When TiB$_{2}$(10$\bar{1}$1) with a K(110) overlayer is calculated with r2SCAN+rVV10, the work of interfacial separation is 1.09 J/m^2, the minimum atom–atom distance between film and substrate is 2.92 Å and the Φ(K) − Φ(TiB$_{2}$) is -2.16 eV.

We ran r2SCAN+U on Fe3TiO6 in P1 and found that its shear modulus μ is 77.9 GPa, its modulus of elasticity is 207 GPa, its Poisson ratio is 0.33, its mass per unit volume is 4.99 g/cc, its bulk modulus is 200 GPa and its universal elastic anisotropy index is 0.17.

We ran r2SCAN meta-GGA on Na2(SH)(SeH) in Pmc21 and found that its first-neighbor distance r(H–S) is 1.35 Å, its first-neighbor distance r(H–Se) is 1.47 Å and its first-neighbor distance r(Na–S) is 2.81 Å.

When Mg$_{2}$SnZnO$_{4}$ (magnesium tin zinc oxide) in No. 10 (external pressure of 4 GPa) is calculated with DFT (PBEsol), the theoretical band gap is 0.55 eV.

When Ti4InC2As in P-6m2 is calculated with r2SCAN meta-GGA (remark: metallic, and in good metals electrons carry most of the heat), the electronic thermal conductivity κ$_{e}$ at 300 K estimated using the Wiedemann-Franz law is 29 W m⁻¹ K⁻¹, the bulk modulus divided by modulus of rigidity is 1.60, the longitudinal speed of sound is 6.84 km s⁻¹, the v$_{t}$ is 3.99 km s⁻¹, the Debye-averaged speed of sound is 4.43 km s⁻¹, the Debye temperature θ$_{D}$ is 545 K and the minimal lattice thermal conductivity (k$_{min}$) is 1.4 W m⁻¹ K⁻¹.

We ran r2SCAN meta-GGA on the Ta-Pd-Sn compound TaPd$_{9}$Sn$_{2}$ in No. 123 and found that its mean ε2 over 800–2500 nm (interband only, no Drude term) is 42.

We ran r2SCAN meta-GGA on ordered Hf$_{0.5}$Ti$_{0.5}$O$_{2}$ in No. 1 (remark: signs depend on the cell's orientation) and found that its piezoelectric constant e$_{31}$ is -0.08 C m⁻², its piezoelectric constant e$_{32}$ is 0.02 C m⁻², its piezoelectric constant e$_{33}$ is -0.05 C m⁻², its piezoelectric constant e$_{34}$ is 0.84 C m⁻², its piezoelectric constant e$_{35}$ is 0.10 C m⁻² and its piezoelectric constant e$_{36}$ is -0.01 C m⁻².

We ran r2SCAN+rVV10 on K$_{2}$Hg$_{2}$Te$_{2}$S in No. 12 and found that its energy separation ΔE to the next valence band is 0.00 eV.

When CrMoO$_{4}$ (chromium molybdenum oxide) in No. 15 is calculated with r2SCAN+U, the magnetization is 0.65 T.

When FePO$_{4}$ (iron phosphate) in No. 82 is calculated with r2SCAN+U, the maximum local magnetic moment is 3.86 μ_B, the magnetization is 0.00 T and the magnetic energy difference ΔE = E$_{other}$ − E$_{FM}$ (lowest-energy other order) is -15 meV per magnetic atom. Measurements on FePO4 (Pnma) find an ordered moment of 4.15 μB (for Fe, at 2 K, by neutron diffraction, on a powder).

We ran r2SCAN meta-GGA on Sr$_{2}$IrAuC (strontium iridium gold carbide) in No. 123 and found that its interband part of Im ε(ω) at a photon energy of 0.5 eV is 5.4, its interband part of Im ε(ω) at a photon energy of 0.75 eV is 2.7, its interband part of Im ε(ω) at a photon energy of 1 eV is 1.8, its interband part of Im ε(ω) at a photon energy of 1.25 eV is 7.5, its interband part of Im ε(ω) at a photon energy of 1.5 eV is 15 and its interband part of Im ε(ω) at a photon energy of 2 eV is 14.

We ran r2SCAN+U on Na2NiFeF7 in Imma and found that its on-site magnetic moment m_Ni is -1.73 μ_B and its on-site magnetic moment m_Fe is 4.08 μ_B. In the lab, it shows an ordered moment of 2.2 μB (weberite, for Ni) and an ordered moment of 4.93 μB (for Fe, 4.2 K, neutron powder diffraction).

We ran r2SCAN meta-GGA on Hf2TiPd2Cu2As4 in Pm and found that its first-neighbor distance r(Cu–As) is 2.38 Å, its first-neighbor distance r(Pd–As) is 2.50 Å, its first-neighbor distance r(Ti–As) is 2.55 Å and its first-neighbor distance r(Hf–As) is 2.72 Å.

When the (010) facet of Ag$_{3}$AuS$_{2}$ (silver gold sulfide) in No. 72 (film thickness 6.3 Å) is calculated with MS1, the CBM depth below vacuum is 3.01 eV.

We ran HSE06 hybrid DFT on a neutral Ti vacancy (14-fold site) in Ti5Ge2Si in Fmmm (32-atom cell) and found that its D(E) averaged from about 0.4 eV below to about 0.4 eV above E$_{F}$ is 0.710 states/eV per atom.

When Ag2PdPt3S8 in P2/m (at 600 K) is calculated with r2SCAN meta-GGA, the ω at 50% κ$_{ph}$ accumulation is 34 cm^-1 and the ω at 90% κ$_{ph}$ accumulation is 138 cm^-1.